Calculated properties

- AgBaAs in P6₃/mmc: PBEsol lowest ω_opt(Γ) (< 0 if imaginary) 64.11 1/cm, mean linear expansion coefficient α at 300 K 14.82 10⁻⁶/K, linear thermal expansivity normal to the c-axis at 300 K 13.52 10⁻⁶/K, linear thermal expansion coefficient parallel to the c axis at 300 K 17.43 10⁻⁶/K, Grüneisen parameter at 300 K 1.479, heat capacity at constant pressure (300 K) 74.52 J/(mol K)
- TiHf₂C₂N in P3̄m1: PET-OMAD-S (machine-learned potential) lowest ω_opt(Γ) (< 0 if imaginary) 106.5 1/cm, mean linear expansion coefficient α at 300 K 5.815 10⁻⁶/K, linear thermal expansivity normal to the c-axis at 300 K 6.227 10⁻⁶/K, linear thermal expansion coefficient parallel to the c axis at 300 K 4.990 10⁻⁶/K, Grüneisen parameter at 300 K 1.543, heat capacity at constant pressure (300 K) 111.72 J/(mol K)
- cubic ruthenium diselenide (RuSe2), external pressure of 6 GPa: PBEsol lowest ω_opt(Γ) (< 0 if imaginary) 138.8 1/cm, mean linear expansion coefficient α at 300 K 5.692 10⁻⁶/K, Grüneisen parameter at 300 K 1.448, heat capacity at constant pressure (300 K) 68.25 J/(mol K), entropy S at T = 298.15 K 76.89 J/(mol K) [observed: RuSe2 (Pa-3) at ambient pressure: linear thermal expansion coefficient = 8.87 10⁻⁶/K (powder, 298 K, X-ray diffraction), heat capacity = 69.87 J/(mol K) (298.15 K, adiabatic calorimetry), standard entropy = 80.8 J/(mol K) (298.15 K, adiabatic calorimetry)]
- Na2O in Fm-3m: PBE lowest ω_opt(Γ) (< 0 if imaginary) 232.6 1/cm, mean linear expansion coefficient α at 300 K 28.65 10⁻⁶/K, Grüneisen parameter at 300 K 1.544, heat capacity at constant pressure (300 K) 70.02 J/(mol K), entropy S at T = 298.15 K 77.79 J/(mol K) [observed: heat capacity = 68.2 J/(mol K) (C1 type, 298 K), standard entropy = 72.8 J/(mol K) (298 K)]
- cubic strontium chloride (SrCl2), external pressure of 1.5 GPa: LDA lowest ω_opt(Γ) (< 0 if imaginary) 168.0 1/cm, mean linear expansion coefficient α at 300 K 16.66 10⁻⁶/K, Grüneisen parameter at 300 K 1.638, heat capacity at constant pressure (300 K) 72.99 J/(mol K), entropy S at T = 298.15 K 105.54 J/(mol K) [observed: SrCl2 (Fm-3m) at ambient pressure: linear thermal expansion coefficient = 29 10⁻⁶/K (approximate, from initial measurements); SrCl2 (α, Fm-3m) at ambient pressure: heat capacity = 18.07 cal/(mol K) (298 K), standard entropy = 114.85 J/(mol K) (298 K)]
- Ni₂ZrSi₂ in I4/mmm: PBEsol lowest ω_opt(Γ) (< 0 if imaginary) 171.7 1/cm, mean linear expansion coefficient α at 300 K 8.533 10⁻⁶/K, Grüneisen parameter at 300 K 1.730, heat capacity at constant pressure (300 K) 111.60 J/(mol K), entropy S at T = 298.15 K 124.30 J/(mol K)
- alpha-quartz silica (SiO2) in P3₂21: PET-OMAD-S (machine-learned potential) lowest ω_opt(Γ) (< 0 if imaginary) 123.1 1/cm, mean linear expansion coefficient α at 300 K 5.584 10⁻⁶/K, linear thermal expansivity normal to the c-axis at 300 K 4.726 10⁻⁶/K, linear thermal expansion coefficient parallel to the c axis at 300 K 7.301 10⁻⁶/K, Grüneisen parameter at 300 K 0.289, heat capacity at constant pressure (300 K) 45.66 J/(mol K) [observed: linear thermal expansion coefficient = 13.2 10⁻⁶/K (quartz, polycrystal, 293 to 573 K), linear thermal expansion coefficient = 13.2 10⁻⁶/K (α-quartz, single crystal, in the basal plane), linear thermal expansion coefficient = 7.5 10⁻⁶/K (along c, 298.15 K, fit to critically evaluated published measurements), Grüneisen parameter = 0.667 (quartz), heat capacity = 44.7 J/(mol K) (low quartz, 298 K)]
- AlCu₂Ni in F4̄3m: PBEsol lowest ω_opt(Γ) (< 0 if imaginary) 177.3 1/cm, mean linear expansion coefficient α at 300 K 13.22 10⁻⁶/K, Grüneisen parameter at 300 K 2.056, heat capacity at constant pressure (300 K) 94.80 J/(mol K), entropy S at T = 298.15 K 120.72 J/(mol K)